We ran Boltzmann equation in PET-MAD, on a structure that the potential relaxed and DFT didn't on Sc2O2S in P-3m1, No. 164 (temperature: 300) and found that its direction-averaged lattice thermal conductivity at room temperature from the phonon BTE with a machine-learning interatomic potential is 14.19 W/m-K, its BTE-calculated κ_latt in the direction of easiest heat flow at room temperature (ML interatomic potential) is 15.76 W/m-K, its lowest directional lattice thermal conductivity at room temperature from the Boltzmann transport equation with a machine-learning interatomic potential is 11.06 W/m-K, its ratio of κ_L along the most conductive direction to that along the least conductive at room temperature (Boltzmann transport, ML interatomic potential) is 1.42, its orientation-averaged phonon thermal conductivity at room temperature excluding phonon-isotope scattering (BTE with MLIP force constants) is 14.33 W/m-K and its mean relative phonon linewidth at room temperature (BTE, machine-learning potential) is 1.21 %. We ran r2SCAN+U on Na2Ce2TiSiO6(CO3)2 in P-1, No. 2 and found that its ΔE to next VB (same spin) is 0.00 eV and its separation of the valence-band edges of the two spin channels is 2.43 eV. When a Ni-for-Co substitution (NiCo) in UCo2Ge2 in I4/mmm, No. 139 (1-in-10 replacement) is calculated with PBEsol, the density of states within about 0.4 eV of the Fermi energy is 1.700 states/eV per atom, the DOS spin polarization near E_F is 55.28 %, the net spin magnetic moment per cell is 14.1 μ_B and the largest atomic spin magnetic moment is 1.589 μ_B. We ran PBEsol on cubic double perovskite Sr2AlTaO6 and found that its softest optical mode frequency at q = 0 (negative if unstable) is -55.41 cm-1. When Pd5Cu2Sn in I4/mmm, No. 139 is calculated with r²SCAN (remark: elastically unstable), the mass per unit volume is 10.9 g/cm³. We ran r2SCAN+rVV10 on SnSe2 in R-3m, No. 166 (temperature: 300 K) and found that its phonon thermal conductivity is 7.2 W/m-K, its κ_L (isotopically pure) is 7.4 W/m-K, its lattice thermal conductivity κ_L for 100 nm grains is 4.7 W/m-K, its phonon thermal diffusivity is 4.9 mm²/s, its volumetric heat capacity at constant volume is 1.48 MJ/(m³ K) and its heat-capacity-weighted phonon–phonon linewidth in per cent of frequency is 1.5. Experimentally, SnSe2 (P-3m1) has a thermal conductivity of 6.9 W/(m K) (single crystal, in the basal plane, 300 K, laser flash). When Cs3AuSi4 in Pmmn, No. 59 is calculated with r²SCAN (remark: without LO-TO splitting), the top zone-centre optical mode is 468 cm-1. We ran r2SCAN+rVV10 shifted to the HSE06 gap on Sr3In2P4 in C2/c, No. 15 and found that its calculated absorption edge offset above E_g is 0.37 eV, its photon energy at which the direct absorption coefficient reaches 10 μm⁻¹ is 2.66 eV, its direct absorption coefficient at 589 nm is 0.87 per μm and its ideal solar cell efficiency η (thickness L = 0.5 μm, direct absorption) is 20.4 %. We ran r2SCAN+rVV10 on CuInI3Br in P1, No. 1 and found that its mean atomic volume is 35.6 A^3/atom. We ran r2SCAN+U+rVV10 on FeGeF4 in C2/c, No. 15 and found that its Pugh's ductility index (B/G) is 2.14, its longitudinal acoustic velocity is 3.25 km/s, its transverse acoustic velocity is 1.74 km/s, its average sound velocity is 1.95 km/s, its characteristic Debye temperature Θ is 241 K and its minimum phonon thermal conductivity is 0.65 W/m-K. When a S self-interstitial (S(i)) in galena (PbS) (optimal growth conditions for forming the defect) is calculated with r2SCAN+rVV10 with HSE06 band edges (remark: further charges may be stable), the formation energy at the VBM for charge state 0 is 1.68 eV and the formation energy at the VBM for charge state -2 is 3.33 eV. When Ta2Se3 in P21/m is calculated with r2SCAN+rVV10, the formation energy is -0.87 eV/atom. We ran r²SCAN on ScZr2Ru2 in Cmcm, No. 63 and found that its C44 is 88.7 GPa, its C55 is 54.5 GPa and its C66 is 73.0 GPa. We ran r²SCAN on Ca2PtZn4Ga3 in P-4m2 and found that its unscreened plasma energy of the conduction electrons is 5.29 eV, its minimum unscreened ħω_p over polarizations is 3.88 eV, its lowest plasmon frequency is 12.96 eV, its −ε′/ε″ (633 nm) is 0.42, its solar absorptance of an opaque sample is 32 % and its visible light transmittance of a 10 nm film is 26 %. When SrCu2BS4 in I-42m, No. 121 is calculated with r²SCAN, the unscreened plasma frequency is 2.17 eV, the root-mean-square Fermi velocity is 2.67 ×10⁵ m/s, the bulk resistivity × electron mean free path is 30.0 ×10⁻¹⁶ Ω m², the lowest plasma frequency ω_p is 2.09 eV, the maximum plasma frequency is 2.20 eV and the ρ_0λ along the best axis is 29.1 ×10⁻¹⁶ Ω m². We ran r²SCAN on Mg2Zr2Rh3 in R-3m and found that its Zr 4d PDOS at E_F (states/eV/Zr atom) is 0.72 and its Rh 4d PDOS at E_F (states/eV/Rh atom) is 0.26. We ran r²SCAN on ScCoZn in Imma, No. 74 and found that its magnetic moment at the Sc site is -0.19 μ_B and its magnetic moment at the Co site is 1.60 μ_B. When YCoRu in Imma, No. 74 is calculated with r²SCAN (remark: metallic, and in good metals electrons carry most of the heat), the Pugh's ductility index (B/G) is 3.33, the longitudinal acoustic velocity is 4.78 km/s, the transverse acoustic velocity is 2.21 km/s, the average sound velocity is 2.49 km/s, the characteristic Debye temperature Θ is 290 K and the minimum phonon thermal conductivity is 0.78 W/m-K. We ran r²SCAN on CaNiSi2O6 in C2/c, No. 15 and found that its B_0 is 126 GPa. In the lab, it shows a bulk modulus of 124 GPa (single crystal, single-crystal X-ray P-V data to 7.76 GPa). When IrPtCuAl3 in Pmm2, No. 25 is calculated with HSE12s, the calculated bandgap energy is 0.00 eV. When cubic LaP(100) grown on tetragonal AgAlTe2(101) is calculated with r2SCAN+rVV10 with HSE06 band edges, the valence band offset of LaP with respect to AgAlTe2 is 0.58 eV and the conduction band offset of LaP with respect to AgAlTe2 is -1.31 eV. When SrNi2Ir3 in P6/mmm, No. 191 is calculated with r²SCAN, the B_0 is 195 GPa. When LaTeO in Cmce, No. 64 is calculated with r²SCAN, the formation energy is -2.64 eV/atom. When BaCdS2O8 in R-3, No. 148 is calculated with PBEsol, the calculated smallest valence-to-conduction band gap at the same k-point is 4.687 eV. We ran HSE06 on B2Al3As5 in I-4m2, No. 119 and found that its calculated smallest valence-to-conduction band gap at the same k-point is 1.248 eV. We ran r²SCAN on Ba5LaIn6 in Immm and found that its density of electronic states at ε_F is 0.62 per eV per atom. We ran HSE06 on a Tl-for-In substitution (TlIn) in indium-gallium-zinc-oxygen glass (14.3 at.% In, 14.3 at.% Ga, 14.3 at.% Zn and 57.1 at.% O) (remark: this method missed its lab check; a learned potential made the glass; only 3 of 6 sites gave a value) and found that its standard deviation over sites of the vertical charge transition level above the VBM, charge +1 to 0 is 0.46 eV. When Mg2AsI6Br(001) in C2/m, No. 12 is calculated with r²SCAN, the surface energy per unit area is 0.02 J m⁻². When wurtzite AlN is calculated with LAK (remark: doubtful: it includes the strain energy of another functional's geometry), the formation energy is -1.61 eV/atom. In the lab, it shows a formation enthalpy of -318 kJ/mol (298 K, Kubaschewski thermochemical tables). We ran r²SCAN on CaHg2O3 in Cmcm, No. 63 and found that its formation energy is -1.39 eV/atom. When CeAgSb2 in P4/nmm is calculated with r2SCAN+rVV10, the unsigned on-site spin magnetic moment (Ce, w/ SOC) is 0.88 μ_B. We ran r²SCAN on Ge7Si9 in Pm (at 300 K) and found that its cubic anharmonicity of the forces at classical thermal amplitudes as a percentage of the harmonic term is 14 and its percentage contribution of four-phonon processes to the scattering of heat-carrying phonons is 5.